First-principles data

With r2SCAN meta-GGA, we obtain for Co₃Mn (space group Fm3̄m) a shear modulus of 103 GPa and a Young's modulus of 260 GPa.
With r2SCAN+U, we obtain for RbNaPu2I8 (space group P2/m) a mean Bader basin volume (Rb) of 29.9 Å³, a mean Bader basin volume (Na) of 11.3 Å³, a mean Bader basin volume (Pu) of 23.5 Å³ and a mean Bader basin volume (I) of 57.1 Å³.
With HSE06 hybrid DFT, we obtain for the Mg_Hf-Zr_Hf complex in monoclinic hafnium(IV) oxide (space group P2₁/c) a transition level above valence band (0/-2) of 1.30 eV and a transition level below conduction band (0/-2) of 4.39 eV.
With r2SCAN meta-GGA, we obtain for InCo₈Sc₃ (space group P3m1) a net magnetic moment of 0.9 μB/atom.
Calculations on ZnIr₂Mn (space group P4/mmm) with DFT (PBEsol) (remark: not the ground state) yield a density of states within about 0.2 eV of the Fermi level of 0.784 states/eV per atom, a mean Fermi velocity of 4.177 10⁵ m/s, a spin polarisation near the Fermi level of 16.32 %, a shear modulus (Hill average) of 133.1 GPa, a Young's modulus (Hill average) of 342.0 GPa and an elastic constant C11 of 524.5 GPa.
With r2SCAN+rVV10, we obtain for PdSe₂Cl₆ (space group C2/c) a volume of 26 Å³/atom. As measured, it has a volume of 26.91 Å³/atom (diffraction).
With r2SCAN+SOC, we obtain for Ge substituting for Sb (9-fold site) in BaPd6Sb4 (space group P-6m2) (1 in 12) a density of states within about 0.4 eV of the Fermi level of 0.471 states/eV per atom.
With Meep, on r2SCAN, we obtain for W23Si44Bi8As2 (space group C2/m) a wire-grid extinction ratio at 365 nm of 48.2 dB and a wire-grid transmittance at 365 nm of 60 %.
Calculations on VMn2Au (space group P4/mmm) with r2SCAN meta-GGA yield a density of 9.74 g/cm³, an energy above competing phases of -19 meV/atom, a cohesive energy of 3.93 eV/atom and a states at Fermi level of 0.69 per eV per atom.
With r2SCAN meta-GGA, we obtain for Ni₃Mo₂P (space group P6₃/mmc) a site moments (Mo) of 0.07 μB and a site moments (Ni) of 0.39 μB.
Calculations on Rh₂Ba (space group Fd3̄m) with HSE06 hybrid DFT yield a computed band gap of 0.0 eV. When it is measured, the band gap is 0 eV (C15, a metal, no gap).
Calculations on AlInPSb (space group P2₁/m) with DFT-LDA (remark: doubtful: it includes the strain energy of another functional's geometry) yield a formation energy of -0.1 eV/atom.
Calculations on a sheet of InSb₂Te₄ (bilayer, 180° twist, Te above subsurface Te) with optPBE-vdW yield a binding energy of the two layers of 0.341 J/m².
Calculations on stannite Cu2HgGeS4 (space group I-42m) with GAM yield a computed band gap of 0.3 eV. Experimentally, Cu2HgGeS4 (high-temperature orthorhombic, Pmn21) has a band gap of 1.6 eV.
With r2SCAN meta-GGA, we obtain for Pt₃PdCaB (space group P6/mmm) an elastic constant (C11) of 262 GPa, an elastic constant (C12) of 122 GPa, an elastic constant (C13) of 110 GPa, an elastic constant (C33) of 296 GPa and an elastic constant (C44) of 44.4 GPa.
With r2SCAN meta-GGA, we obtain for FeNi5Al2 (space group Pbam) a states at the Fermi level of 0.45 per eV per atom.
Calculations on electrons in Ba3SrTi4O12 (space group I4mm) with HSE06 with spin–orbit coupling yield a Seebeck coefficient at 300 K (doping 1e+18 per cm³) of -516 μV/K, a Seebeck coefficient at 300 K (doping 1e+19 per cm³) of -321 μV/K, a Seebeck coefficient at 300 K (doping 1e+20 per cm³) of -146 μV/K and a Seebeck coefficient at 300 K (doping 1e+21 per cm³) of -32 μV/K.
With r2SCAN meta-GGA, we obtain for B₂O₃NH₃ (space group R3) a computed band gap of 5.0 eV.
Calculations on Cu₂AuZr (space group Pmm2) (with the lattice vectors of ZrAuAg₂) with DFT (PBEsol) yield a density of states within about 0.2 eV of the Fermi level of 0.622 states/eV per atom, a mean Fermi velocity of 4.519 10⁵ m/s, a Drude plasma energy (mean over directions) of 4.790 eV and a resistivity times mean free path, ρλ (mean over directions) of 11.42 10⁻¹⁶ Ω m².
Calculations on electrons in PdSrP₂O₇ (space group Imma) with HSE06 with spin–orbit coupling (remark: The electrons are so heavy that they may hop rather than move in bands, which the calculation assumes) yield a highest power factor over relaxation time (300 K) of 6.1 ×10¹⁰ W/(m K² s), a highest power factor over relaxation time (600 K) of 6.8 ×10¹⁰ W/(m K² s) and a highest power factor over relaxation time (900 K) of 6.1 ×10¹⁰ W/(m K² s).
Calculations on the (303̄1) Pd₅La surface (space group P6/mmm) with DFT (PBEsol) yield a work function of 4.2 eV.
Calculations on In6S7 (space group P21/m) with HSE06 hybrid DFT yield a formation energy of -0.6 eV/atom.
With r2SCAN meta-GGA, we obtain for Al₂Fe₃B₂ (space group Cmmm) a width of the hyperbolic range of photon energy of 0.00 eV, a chroma C* of 5, a lightness L* of 73, a redness a* of 4, a yellowness b* of 3 and a least plasma energy over polarisations of 1.90 eV.
With r2SCAN+rVV10 with HSE06 band edges, we obtain for a v_Mg center in Mg₃Se₂S (space group Cc) (position 4a, x/a = 0.02, y/b = 0.42, z/c = 0.01) (remark: further charges may be stable) a unpaired electrons (charge +2) of 0.00, a unpaired electrons (charge -1) of 1 and a unpaired electrons (charge -2) of 0.00.
With r2SCAN+rVV10 with HSE06 band edges, we obtain for Ag₂SiS₃(001) on top of SnO₂(110) a valence offset (film less substrate) of 2.65 eV and a conduction offset (film less substrate) of 2.30 eV.
With r2SCAN meta-GGA, we obtain for Ga₂NiCo (space group P4/mmm) a lowest optical phonon at the zone centre (negative if imaginary) of 126.1 cm⁻¹.
Calculations on TiBiS2 (space group P-6m2) (+3.6% shear strain between [11-20] and [0001]) with SCAN (remark: doubtful) yield a mean Fermi velocity of 7.280 10⁵ m/s.
Calculations on Al₃AgPt₄Y₂ (space group P4̄m2) with r2SCAN meta-GGA yield a field gradient Vzz (Y) of 6.52 ×10²¹ V/m², a field gradient's asymmetry (Y) of 0.15, a field gradient Vzz (Ag) of -4.36 ×10²¹ V/m² and a field gradient's asymmetry (Ag) of 0.00.
With r2SCAN+rVV10, we obtain for C₁₆H₂₂N₁₀O₁₀ (space group P1̄) a volume of 9 Å³/atom.
With r2SCAN+U, we obtain for MnAlF5 (space group Immm) an electrons per atom (filled shells, Mn 3d) of 5.1, a band centre from the valence band top (filled shells, Mn 3d) of -1.66 eV, an electrons per atom (filled shells, Al 3p) of 0.5, a band centre from the valence band top (filled shells, Al 3p) of -5.76 eV, an electrons per atom (filled shells, F 2p) of 5.7 and a band centre from the valence band top (filled shells, F 2p) of -4.33 eV.
With r2SCAN shifted to the HSE06 gap, we obtain for TbDy(PO4)2 (space group I-4m2) (remark: 4f levels left out) an onset of direct absorption at 1 per μm of 8.06 eV, a computed onset above band gap of 0.13 eV, an onset of direct absorption at 10 per μm of 8.26 eV, a direct absorption at 589 nm of 0.00 per μm and an efficiency of an ideal solar cell 0.5 μm thick by direct absorption of 0.0 %.
With r2SCAN+rVV10 with HSE06 band edges, we obtain for a Ba_K center in NaKTe (space group Pnma) (under the most favorable growth conditions for the defect) (remark: further charges may be stable) a formation energy with Fermi level at valence band top (charge +1) of -1.92 eV and a formation energy with Fermi level at valence band top (charge 0) of 0.92 eV.